DFT results

Q: What does HSE06 + SOC give for mobile holes (h⁺) in monoclinic InSe$_3$Te in P2$_1$/m, no. 11?
A: The highest power factor over relaxation time (300 K) is 1.8 ×10¹⁰ W/(m K² s), the highest power factor over relaxation time (600 K) is 5.3 ×10¹⁰ W/(m K² s) and the highest power factor over relaxation time (900 K) is 7.0 ×10¹⁰ W/(m K² s).

Q: What does r2SCAN + SOC give for orthorhombic CsLuMnO$_3$ in Cmcm, no. 63?
A: The magnetic anisotropy constant is 0.19 MJ/m³ and the magnetic anisotropy energy is 0.14 meV per magnetic atom.

Measurements on CdP2 (P43212) find a band gap of 2.02 eV (single crystal, 293 K).
Q: What does r2SCANh give for CdP2 in Pna21?
A: The theoretical smallest direct gap is 2.458 eV.

Q: What does RPA give for delta-NbNi$_3$ (structure relaxed at the r²SCAN level)?
A: The cohesive energy is 5.20 eV per atom.

Q: What does isotropic Eliashberg theory in r2SCAN give for hexagonal C$_2$GaGeNb$_4$ in P$\bar{6}$m2, no. 187?
A: The superconducting temperature by isotropic Eliashberg theory in r2SCAN, with any correction for spin-orbit coupling is 0.5 K.

Q: What does r²SCAN give for orthorhombic AuSr$_2$Zn$_2$ in Amm2, no. 38?
A: The states at Fermi level with spin-orbit coupling is 0.67 per eV per atom.

Q: What does r²SCAN give for a (010)-oriented monoclinic AuFeLa$_3$ surface in C2/m, no. 12 (thickness t = 5.7 Å)?
A: The mean distance to the nearest neighbour is 2.614 Å, the distance between the film's outermost nuclei is 5.032 Å and the shortest distance between two atoms is 2.131 Å.

Task: estimate the vdW-DF3-opt1 result for ReMoS3Te in P3m1 (at 6 GPa).
Answer: volume 17 Å³ per atom

Task: estimate the r2SCAN with HSE06 band edges result for a phosphorus-on-aluminum antisite in orthorhombic AlCa$_3$P$_3$ in Pnma, no. 62.
Answer: transition level above valence band (+2/+1) 0.52 eV, transition level below conduction band (+2/+1) 1.04 eV, transition level above valence band (+1/0) 0.72 eV, transition level below conduction band (+1/0) 0.84 eV, transition level above valence band (0/-1) 1.36 eV and transition level below conduction band (0/-1) 0.19 eV

Task: estimate the HSE06 + SOC result for negative charge carriers (e⁻) in monoclinic AlAsO$_6$Zn$_2$ in C2/c, no. 15.
Answer: Seebeck coefficient at 300 K (doping 1e+18 per cm³) -351 μV/K, Seebeck coefficient at 300 K (doping 1e+19 per cm³) -166 μV/K and Seebeck coefficient at 300 K (doping 1e+20 per cm³) -47 μV/K

Task: estimate the r²SCAN result for monoclinic lithium metaplumbate in C2/c, no. 15.
Answer: electron density of states mass 0.37 m_e, effective density of conduction states at 300 K 5.7e+18 per cm³, distance to the next conduction band 3.59 eV, hole mass 1.7 m_e, hole density of states mass 3.8 m_e and effective density of valence states at 300 K 1.9e+20 per cm³

Task: estimate the r2SCAN+D3(BJ) result for a neutral missing chlorine atom (site 4 of 6) in triclinic BrCl$_3$Sb in P1, no. 1 (30-site supercell).
Answer: net spin moment of the cell 1 μB and largest spin moment on one atom 0.196 μB